First-principles data

CaMgSe2 (P4/mmm); r²SCAN; volume: 23.6 Å³/atom
Ce3Au2Sb3 (P63/mmc); r2SCAN+rVV10; volume: 27.9 Å³/atom
Ba3Bi2TeO9 (P-3c1); BEEF-vdW; volume: 17.2 Å³/atom; vs experiment: volume = 16.41 Å³/atom (diffraction)
Tl2ZnSiSe4 (No. 121); r2SCAN+rVV10; volume: 25.5 Å³/atom